First-principles data

Q: What does DFT-r2SCAN give for La3Ni4In7 (space group C2/m)?
A: The interband part of Im ε(ω) at a photon energy of 3 eV is 12 and the interband part of Im ε(ω) at a photon energy of 5 eV is 6.9.

Q: What does r2SCAN+rVV10 give for BaCuSnSb (space group Cmcm) (remark: metallic, and in good metals electrons carry most of the heat)?
A: The bulk modulus divided by modulus of rigidity is 1.95, the longitudinal sound velocity is 3.67 km/s, the transverse acoustic velocity is 2.02 km/s, the mean sound speed is 2.26 km/s, the Debye temp. is 224 K and the minimal lattice thermal conductivity (k_min) is 0.48 W/m-K.

Task: estimate the DFT-r2SCAN result for RbCuSb2Se4·H2O (space group Pnma).
Answer: r2SCAN band gap without spin-orbit coupling 0.42 eV

Task: estimate the the study of doping limits (r2SCAN, against HSE06's band edges) result for alpha-cadmium diphosphide.
Answer: n-type doping limit below the conduction band minimum -0.05 eV and p-type doping limit above the VBM -0.34 eV

Q: What does DFT-HSE06 give for BeO (space group P42/mnm) (+2% uniaxial strain along [110])?
A: The min. optical phonon freq. at Γ (imag. as negative) is 196.9 cm-1.

Task: estimate the DFT-r2SCAN result for SrIrRhO6 (space group P-31m).
Answer: calculated electronic band gap 0.00 eV

Task: estimate the DFT-r2SCAN result for the (010) facet of BaCaNi (space group P21/m) (4.2 Å thick film).
Answer: specific surface energy 0.54 J m⁻²

Task: estimate the DFT-r2SCAN result for ScZrCd6 (space group P-6m2).
Answer: V_zz at the Sc nucleus 0.80 ×10²¹ V/m², quadrupole asymmetry parameter for scandium 0.07, absolute value of the nuclear quadrupole coupling constant of scandium 4.27 MHz, maximum scandium nuclear quadrupole resonance (NQR) frequency 0.915 MHz, V_zz at the Zr nucleus 4.84 ×10²¹ V/m² and quadrupole asymmetry parameter for zirconium 0.03

Task: estimate the MACE-MPA-0 (machine-learned potential) result for TiCo7 (space group P-6m2).
Answer: VRH shear modulus G 67.12 GPa, polycrystalline Young's modulus (Hill) 179.0 GPa, C11 277.9 GPa, C12 150.8 GPa, C13 104.0 GPa and C33 340.7 GPa

Task: estimate the r2SCAN+rVV10 result for P-4m2 AlInP2(100) [zincblende (110)] on I-42d ZnSnP2(110).
Answer: work of separation W_sep 2.05 J m⁻², shortest interfacial contact distance 2.35 angstrom and interfacial dipole -0.01 eV

Q: What does r2SCAN+rVV10 give for RbTlGeOSe2 (space group C2/m)?
A: The E_above_hull is 29 meV atom⁻¹, the cohesive energy is 3.65 eV/atom, the ρ is 5.36 g cm⁻³ and the heat of formation with spin-orbit effects included is -1.047 eV/atom.

Q: What does r2SCAN+rVV10 shifted to the HSE06 gap give for CsNaCdSe2 (space group I-4m2)?
A: The refractive index n (λ → ∞) is 2.21, the electronic dielectric constant is 4.89, the refractive index at 589 nm is 2.41, the double refraction at long wavelengths is 0.020, the refractive-index anisotropy at 589 nm is 0.018 and the direct optical absorption onset E_onset at 1 μm⁻¹ is 2.34 eV.

In experiments on CrB (Cmcm), the volume is 8.50 Å³/atom (diffraction).
Task: estimate the revPBE result for orthorhombic chromium monoboride.
Answer: volume per atom 8.5 Å3/atom

Q: What does r2SCAN+rVV10 with HSE06 band edges give for the F-43m CdTe(110)/P6322 BaAl2O4(0001) heterojunction?
A: The valence-band offset (CdTe minus BaAl2O4) is 2.44 eV and the conduction-band offset (CdTe minus BaAl2O4) is -1.90 eV.

Task: estimate the r2SCANh result for MgHgZnSe3 (space group P3m1).
Answer: calculated electronic band gap 1.27 eV

Q: What does DFT-r2SCAN give for Co3Cu2Ga8 (space group Cmmm)?
A: The V_zz at the Cu nucleus is -0.60 ×10²¹ V/m², the quadrupole asymmetry parameter for copper is 0.46, the absolute value of the nuclear quadrupole coupling constant of copper is 3.20 MHz and the maximum copper nuclear quadrupole resonance (NQR) frequency is 1.65 MHz.

Task: estimate the r2SCAN's bands fitted to HSE06's (with spin-orbit coupling) result for CuZn2InSe4 (space group I-42m) (temperature: 600, bands: hse06, doping: 21).
Answer: bandgap of the input band structure (HSE06 with spin-orbit coupling, negative if the bands overlap) 1.37 eV

Q: What does r2SCAN+rVV10 give for Ba3SiO (space group Imma)?
A: The ρ is 4.99 g cm⁻³.

Task: estimate the DFT-r2SCAN result for Ta5FeRu4 (space group P4/mmm).
Answer: formation energy -0.32 eV/atom

Q: What does DFT-r2SCAN give for NbCoSi (space group Pnma)?
A: The average imaginary part of the interband relative permittivity (800–2500 nm) is 37.

In the lab, Mg3(BO3)2 (Pnnm) shows a refractive index of 1.652 (single crystal, at 589 nm, least principal value).
Task: estimate the RPBE result for Mg3(BO3)2 (space group Pnnm) (remark: of the electrons alone, at long wavelengths).
Answer: refractive index n 1.69 and birefringence 0.0268

Task: estimate the r2SCAN+rVV10 result for CsRbPb2As2 (space group P3m1).
Answer: E_above_hull 10 meV atom⁻¹, cohesive energy 2.79 eV/atom, ρ 6.04 g cm⁻³ and heat of formation with spin-orbit effects included -0.449 eV/atom

Q: What does DFT-r2SCAN give for CuAu2Zn4 (space group R-3m)?
A: The number of electrons in occupied 3d states per Cu atom is 9.8, the copper 3d band centre (filled states only, Fermi level at zero) is -3.20 eV, the number of electrons in occupied 5d states per Au atom is 9.8, the gold 5d band centre (filled states only, Fermi level at zero) is -5.43 eV, the number of electrons in occupied 3d states per Zn atom is 10 and the zinc 3d band centre (filled states only, Fermi level at zero) is -7.65 eV.

Q: What does r2SCAN+rVV10 give for the Fm-3m LaMg3(100)/Fm-3m CdO(100) interface?
A: The shortest interfacial contact distance is 1.98 angstrom.

Q: What does DFT-r2SCAN give for the (510) surface of Pd2Au3 (space group Cmcm)?
A: The work function φ is 5.25 eV.

Task: estimate the r2SCAN+U result for Sr2Co(BO3)2 (space group C2/m).
Answer: V_zz at the Sr nucleus 4.99 ×10²¹ V/m², quadrupole asymmetry parameter for strontium 0.11, absolute value of the nuclear quadrupole coupling constant of strontium 36.8 MHz, maximum strontium nuclear quadrupole resonance (NQR) frequency 6.13 MHz, V_zz at the Co nucleus 9.87 ×10²¹ V/m² and quadrupole asymmetry parameter for cobalt 0.53

Q: What does r2SCAN+rVV10 give for Ba2SeF2 (space group Fddd)?
A: The energy separation between the two highest valence bands is 0.00 eV.

Q: What does r2SCAN+rVV10 give for the (11-20) surface of HgCd2PoTe2 (space group P3m1)?
A: The valence band maximum below the vacuum level is 5.19 eV.

Q: What does DD-RSH-CAM give for Zn-site Li in LaZnSbO (space group P4/nmm)?
A: The acceptor level (0/−1) above E_v is 0.01 eV and the acceptor level (0/−1) below E_c is 0.78 eV.

Task: estimate the DFT-r2SCAN result for Mg6CrS8 (space group Fm-3m) (at 300 K).
Answer: phonon frequency below which 50% of the heat is carried 72 cm-1 and phonon frequency below which 90% of the heat is carried 237 cm-1

Q: What does DFT-PBEsol give for the (101) facet of barium sulphate (space group Pnma)?
A: The specific surface energy is 0.46 J m⁻².

Task: estimate the DFT-r2SCAN result for Ti6CN (space group P-31c).
Answer: dν/dP of the highest-wavenumber mode 4.9 cm-1/GPa, Grüneisen parameter of the highest-frequency mode 1.29, minimum mode Grüneisen parameter for frequencies at or above 50 cm-1 -1.9 and elastic bulk modulus 159 GPa